Simulation summary

AlBNAs [R3m] by PET-OMat-S (machine-learned potential) -> lowest optical phonon at the zone centre (negative if imaginary) 154.3 cm⁻¹
full-Heusler Ru2TiSn by r²SCAN -> volume 15.3 Å³ per atom
Sr3Mg4Zn2N6 [P-3m1] by HSE06 -> theoretical band gap 2.25 eV
rocksalt cesium hydride [Fm-3m] by r²SCAN -> formation energy -0.26 eV per atom [expt.: formation enthalpy -54.2 kJ/mol (at 298 K, from a table of recommended values)]
Ta3TiC2 [P3m1] by PET-OMat-S (machine-learned potential) -> lowest optical phonon at the zone centre (negative if imaginary) 55.31 cm⁻¹
CaAlB3O7 [Cmme], gap: G0W0 by the Bethe-Salpeter equation (on r2SCAN's bands) -> binding energy of the lowest singlet exciton by the Bethe-Salpeter equation 0.889 eV, height of the first bright exciton above the lowest singlet 179 meV, separation of the lowest singlet from the first that isn't dark 0.000 meV, total oscillator strength of the first bright exciton 0.26 per nm³, best-polarised oscillator strength of the first bright exciton 0.8 per nm³, height of the lowest singlet exciton above the lowest triplet 40.4 meV
EuAgSb [P63/mmc] by r²SCAN -> net magnetic moment 2.33 μB per atom
Ga2NAs [P-4m2] by PBEsol (remark: without LO-TO splitting) -> highest zone-center phonon frequency 456 cm⁻¹